Simulation summary

r2SCAN and r2SCAN+rVV10 gives Ag2 Ba1 Hf1 S4 [I222] a high-frequency dielectric constant of 6.13, an ε_ionic of 5.97, a real part of the refractive index of 2.48, a birefringence Δn of 0.093, a reflectivity below the band gap of 0.180 and an electronic polarisability of 29.7 Å³ per formula unit.

DFT (r2SCAN) gives Ba3 C1 F7 O3 Sc1 [Cmcm] (remark: has imaginary modes) a high-frequency dielectric constant of 2.52, a real part of the refractive index of 1.59, a birefringence Δn of 0.083, a reflectivity below the band gap of 0.052, an electronic polarisability of 18.5 Å³ per formula unit and a highest infrared-active longitudinal optical mode frequency of 1605 cm⁻¹.

DFT (r2SCAN) gives ramsdellite TiO2 [Pnma] a high-frequency dielectric constant of 5.73, an ε_ionic of 48.2, a real part of the refractive index of 2.39, a birefringence Δn of 0.421, a reflectivity below the band gap of 0.169 and an electronic polarisability of 4.97 Å³ per formula unit. Experimentally, TiO2 (anatase, I41/amd) has a refractive index of 2.55 (powder). Experimentally, TiO2 (rutile, P42/mnm) has an electronic permittivity of 7.3 (square of refractive index) and a size of the birefringence of 0.287 (at 589 nm).

r2SCAN and r2SCAN+rVV10 predicts that As1 S2 Te1 [P1] has a high-frequency dielectric constant of 7.81, an ε_ionic of 1.62, a real part of the refractive index of 2.79, a birefringence Δn of 0.762, a reflectivity below the band gap of 0.224 and an electronic polarisability of 19.3 Å³ per formula unit.

DFT (r2SCAN) predicts that CdSc2S4 thiospinel has a high-frequency dielectric constant of 6.47, an ε_ionic of 8.33, a real part of the refractive index of 2.54, a birefringence Δn of 0.000, a reflectivity below the band gap of 0.190 and an electronic polarisability of 24.1 Å³ per formula unit.

hybrid DFT (HSE06) predicts that monoclinic V2O3 has a high-frequency dielectric constant of 5.69, a real part of the refractive index of 2.39, a birefringence Δn of 0.140, a reflectivity below the band gap of 0.168 and an electronic polarisability of 7.39 Å³ per formula unit.

r2SCAN and HSE06 predicts that Ag2 Cu1 F6 Mg1 [P21/c] has a high-frequency dielectric constant of 2.58, an ε_ionic of 5.98, a real part of the refractive index of 1.61, a birefringence Δn of 0.020, a reflectivity below the band gap of 0.054 and an electronic polarisability of 9.99 Å³ per formula unit.

hybrid DFT (HSE06) gives Ga1 O6 Sb1 Zn2 [R3] a high-frequency dielectric constant of 4.01, a real part of the refractive index of 2.00, a birefringence Δn of 0.031, a reflectivity below the band gap of 0.111 and an electronic polarisability of 12.5 Å³ per formula unit.

DFT (r2SCAN) gives Al1 Nb1 O4 [C2/m] a high-frequency dielectric constant of 3.94, an ε_ionic of 8.72, a real part of the refractive index of 1.98, a birefringence Δn of 0.045, a reflectivity below the band gap of 0.109 and an electronic polarisability of 8.35 Å³ per formula unit.

DFT (r2SCAN) predicts that Al2 Ba1 O4 [Ama2] has a high-frequency dielectric constant of 2.87, an ε_ionic of 6.94, a real part of the refractive index of 1.69, a birefringence Δn of 0.015, a reflectivity below the band gap of 0.066 and an electronic polarisability of 9.52 Å³ per formula unit. When Al2 Ba1 O4 (P63) is measured, the refractive index is 1.683 (at 589 nm).

DFT (r2SCAN) gives inverse spinel Zn2SnO4 [Imma] a high-frequency dielectric constant of 4.08, an ε_ionic of 6.80, a real part of the refractive index of 2.02, a birefringence Δn of 0.068, a reflectivity below the band gap of 0.114 and an electronic polarisability of 9.80 Å³ per formula unit. Experiment gives Zn2SnO4 (Fd-3m) an electronic permittivity of 4.13 (film, optical reflectance) and a refractive index of 2.

hybrid DFT (HSE06) gives B4 Ba5 F2 O12 Zn2 [C2/c] a high-frequency dielectric constant of 2.91, a real part of the refractive index of 1.70, a birefringence Δn of 0.038, a reflectivity below the band gap of 0.068 and an electronic polarisability of 33.6 Å³ per formula unit.

hybrid DFT (HSE06) gives Lu4 O12 Zr3 [P1] a high-frequency dielectric constant of 4.06, a real part of the refractive index of 2.01, a birefringence Δn of 0.042, a reflectivity below the band gap of 0.113 and an electronic polarisability of 29.0 Å³ per formula unit.

r2SCAN and r2SCAN+rVV10 gives CsHoCdTe3 [Cmcm] a high-frequency dielectric constant of 6.08, an ε_ionic of 5.65, a real part of the refractive index of 2.47, a birefringence Δn of 0.414, a reflectivity below the band gap of 0.179 and an electronic polarisability of 33.0 Å³ per formula unit.

r2SCAN and r2SCAN+rVV10 gives ZnInAlTe4 [I-4] a high-frequency dielectric constant of 8.03, an ε_ionic of 2.66, a real part of the refractive index of 2.83, a birefringence Δn of 0.002, a reflectivity below the band gap of 0.229 and an electronic polarisability of 37.6 Å³ per formula unit.

hybrid DFT (HSE06) predicts that Sm3Si6N11 [P4bm] has a high-frequency dielectric constant of 4.77, a real part of the refractive index of 2.18, a birefringence Δn of 0.056, a reflectivity below the band gap of 0.138 and an electronic polarisability of 32.3 Å³ per formula unit.

hybrid DFT (HSE06) predicts that YWO4 [C2] has a high-frequency dielectric constant of 5.98, a real part of the refractive index of 2.45, a birefringence Δn of 0.355, a reflectivity below the band gap of 0.176 and an electronic polarisability of 10.9 Å³ per formula unit.

hybrid DFT (HSE06) gives BaPd2S4 [P21/m] a high-frequency dielectric constant of 7.67, a real part of the refractive index of 2.77, a birefringence Δn of 0.322, a reflectivity below the band gap of 0.220 and an electronic polarisability of 25.9 Å³ per formula unit.

hybrid DFT (HSE06) gives K1 O2 Sc1 [R-3m] a high-frequency dielectric constant of 3.39, a real part of the refractive index of 1.84, a birefringence Δn of 0.136, a reflectivity below the band gap of 0.088 and an electronic polarisability of 5.78 Å³ per formula unit.

hybrid DFT (HSE06) predicts that B2 Fe1 O6 Sn2 [C2/m] has a high-frequency dielectric constant of 4.47, a real part of the refractive index of 2.12, a birefringence Δn of 0.210, a reflectivity below the band gap of 0.128 and an electronic polarisability of 18.1 Å³ per formula unit.

hybrid DFT (HSE06) gives Sr2Hf3S8 [C2/m] a high-frequency dielectric constant of 5.37, a real part of the refractive index of 2.32, a birefringence Δn of 0.274, a reflectivity below the band gap of 0.158 and an electronic polarisability of 46.4 Å³ per formula unit.

hybrid DFT (HSE06) gives Ag1 P1 S4 Zn1 [Pna21] a high-frequency dielectric constant of 5.41, a real part of the refractive index of 2.33, a birefringence Δn of 0.052, a reflectivity below the band gap of 0.159 and an electronic polarisability of 20.8 Å³ per formula unit.

hybrid DFT (HSE06) predicts that O12 P2 Se1 Zr2 [Cc] has a high-frequency dielectric constant of 2.73, a real part of the refractive index of 1.65, a birefringence Δn of 0.025, a reflectivity below the band gap of 0.060 and an electronic polarisability of 23.5 Å³ per formula unit.

hybrid DFT (HSE06) gives Hf1 O4 Sr2 [I41/acd] a high-frequency dielectric constant of 3.60, a real part of the refractive index of 1.90, a birefringence Δn of 0.015, a reflectivity below the band gap of 0.096 and an electronic polarisability of 11.7 Å³ per formula unit.

DFT (r2SCAN) gives antifluorite Li2Te a high-frequency dielectric constant of 4.56, an ε_ionic of 3.55, a real part of the refractive index of 2.14, a birefringence Δn of 0.000, a reflectivity below the band gap of 0.131 and an electronic polarisability of 8.94 Å³ per formula unit.

DFT (r2SCAN) gives coesite (SiO2) a high-frequency dielectric constant of 2.54, a lowest zone-center optical phonon frequency of 80 cm⁻¹ and a highest optical phonon frequency for q → 0 including the nonanalytic term of 1264 cm⁻¹. As measured, SiO2 (α-quartz, P3121) has an electronic permittivity of 2.4.

hybrid DFT (HSE06) predicts that As1 Cd1 Na1 O4 [Pnma] has a high-frequency dielectric constant of 2.92, a real part of the refractive index of 1.71, a birefringence Δn of 0.018, a reflectivity below the band gap of 0.068 and an electronic polarisability of 8.92 Å³ per formula unit.

r2SCAN and r2SCAN+rVV10 predicts that kawazulite (Bi2Te2Se) has a high-frequency dielectric constant of 19.9, an ε_ionic of 40.5, a real part of the refractive index of 4.46, a birefringence Δn of 0.963, a reflectivity below the band gap of 0.402 and an electronic polarisability of 34.1 Å³ per formula unit.

hybrid DFT (HSE06) predicts that Ba2 Co1 O6 Te1 [Fm-3m] has a high-frequency dielectric constant of 4.06, a real part of the refractive index of 2.01, a birefringence Δn of 0.000, a reflectivity below the band gap of 0.113 and an electronic polarisability of 16.3 Å³ per formula unit.

hybrid DFT (HSE06) predicts that Fe1 O8 P2 Sr1 Zn1 [P-1] has a high-frequency dielectric constant of 2.91, a real part of the refractive index of 1.71, a birefringence Δn of 0.043, a reflectivity below the band gap of 0.068 and an electronic polarisability of 14.5 Å³ per formula unit.

hybrid DFT (HSE06) predicts that Hf1 O2 [Pbca] has a high-frequency dielectric constant of 4.28, a real part of the refractive index of 2.07, a birefringence Δn of 0.062, a reflectivity below the band gap of 0.121 and an electronic polarisability of 4.32 Å³ per formula unit. In the lab, Hf1 O2 (phase not stated) shows an electronic permittivity of 4 (from refractive index squared) and a refractive index of 1.95 (infrared).

hybrid DFT (HSE06) predicts that SmCrO3 [Pnma] has a high-frequency dielectric constant of 4.74, a real part of the refractive index of 2.18, a birefringence Δn of 0.024, a reflectivity below the band gap of 0.137 and an electronic polarisability of 7.50 Å³ per formula unit.